Simulation summary

We ran DFT (PBE) on HfMoN<sub>2</sub> [P-6m2] (in the unit cell of HfNbN<sub>2</sub>) and found that its density of states within about 0.2 eV of the Fermi level is 0.630 states/eV per atom and its mean Fermi velocity is 2.912 10⁵ m/s.

We ran r2SCAN meta-GGA on YCo<sub>2</sub>Ni<sub>3</sub>P<sub>3</sub> [Cmcm] and found that its formation energy is -0.79 eV/atom.

When KLi<sub>2</sub>BO<sub>3</sub> [Pnma] is calculated with r2SCAN meta-GGA, the density is 2.28 g/cm³, the energy above competing phases is -4 meV/atom and the cohesive energy is 5.00 eV/atom. When it is measured, the density is 2.25 g/cm³ (single crystal, calculated from the measured cell, X-ray diffraction).

We ran GW (G₀W₀@PBE) on SrPbTi<sub>2</sub>O<sub>6</sub> [P4mm] and found that its calculated band gap is 3.29 eV. Measurements on Pb0.5Sr0.5TiO3 (alloy) find an optical gap of 3.55 eV (film).

When Li2Cd2Zn [R-3m] is calculated with r2SCAN meta-GGA, the net magnetic moment is 0.00 μB/atom.

We ran r²SCAN+rVV10 on FeI2F [P42/mmc] and found that its density is 5.11 g/cm³, its energy above competing phases is 33 meV/atom and its cohesive energy is 3.22 eV/atom.

We ran VASP (PBE+U) on GaN with the Li–S pair defect and found that its level above the valence edge is 0.9679 eV, its luminescence energy is 1.82 eV and its radiative electron capture coefficient is 0.254 10⁻¹³ cm³/s.

We ran DFT (PBE) on ordered Sc<sub>0.5</sub>Al<sub>0.5</sub>N [R3m] (+0.5% [1-100] uniaxial strain) (remark: doubtful) and found that its hole mass (harmonic mean over directions) is 2.231 m_e.

We ran r²SCAN+rVV10 on LaAu<sub>3</sub> [P6<sub>3</sub>/mmc] and found that its volume is 22.2 Å³/atom.

We ran DFT (PBEsol) on cubic Sc<sub>3</sub>In and found that its volume is 22.2 Å³/atom. In experiments on Sc3In (P63/mmc), the volume is 23.13 Å³/atom (diffraction).

When Ge<sub>2</sub>As<sub>2</sub>Te<sub>5</sub> [P-3m1] is calculated with HSE06 hybrid DFT, the calculated least direct gap is 0.59 eV.

When AuCu3-type ThSn<sub>3</sub> is calculated with r²SCAN+rVV10, the width of the hyperbolic range of photon energy is 0.00 eV, the chroma C* is 2, the lightness L* is 85, the redness a* is -1, the yellowness b* is 2 and the least plasma energy over polarisations is 7.44 eV.

We ran DFT (PBE) on Ni<sub>3</sub>Si (trinickel silicide) [Pm-3m] (-0.8% [110] uniaxial strain) (remark: doubtful) and found that its density of states within about 0.2 eV of the Fermi level is 0.471 states/eV per atom.

We ran r²SCAN+rVV10, harmonic on LiBaSb [P6<sub>3</sub>/mmc] (element: Ba) and found that its root-mean-square displacement of Ba along one axis at 298 K by r2SCAN is 0.112 Å.

When KYCu2O4 [P4/mmm] is calculated with r²SCAN, harmonic, the ratio of the lowest phonon gap's upper edge to its lower (1 if there is no gap) by r2SCAN is 1, the top of the phonon spectrum by r2SCAN is 592 cm⁻¹ and the lowest optical phonon at Γ (negative if imaginary) by r2SCAN is 123 cm⁻¹.

We ran r2SCAN meta-GGA on Ta<sub>3</sub>WC<sub>2</sub> [P3m1] and found that its resistivity times mean free path, ρλ (in the basal plane) is 16.31 10⁻¹⁶ Ω m², its resistivity times mean free path, ρλ (along c) is 14.27 10⁻¹⁶ Ω m², its Poisson's ratio (Hill average) is 0.273, its longitudinal speed of sound in a polycrystal is 5.630 km/s, its transverse speed of sound in a polycrystal is 3.146 km/s and its elastic Debye temperature is 438.6 K.